vanadium molybdenum arsenide VMoAs4 [Cm, no. 8] | r²SCAN | net magnetic moment 0.1 μB/atom
iron tungsten chloride FeWCl5 [C2/c, no. 15] | r2SCAN+U+rVV10 | net magnetic moment 0.0 μB/atom
L21 MnNi2Sb | OFR2 | net magnetic moment 1.0 μB/atom; vs measured: saturation moment per atom 0.8175 μB (low-temperature magnetization)
yttrium manganese aluminum carbide Y2Mn4Al3C3 [C2/c, no. 15] | r²SCAN | net magnetic moment 0.0 μB/atom
CuAu-ordered Ga0.5Al0.5As [P-4m2, no. 115] | r²SCAN | net magnetic moment 0.0 μB/atom
aluminum tin oxide Al2SnO5 [P-1, no. 2] | r2SCAN+rVV10 | net magnetic moment 0.0 μB/atom
Ca1 Fe2 Na1 O12 Si4 [P1, no. 1] | r2SCAN+U | net magnetic moment 0.0 μB/atom
Ti-Cu-In compound Ti3Cu4In [P4/mmm, no. 123] | r²SCAN | net magnetic moment 0.3 μB/atom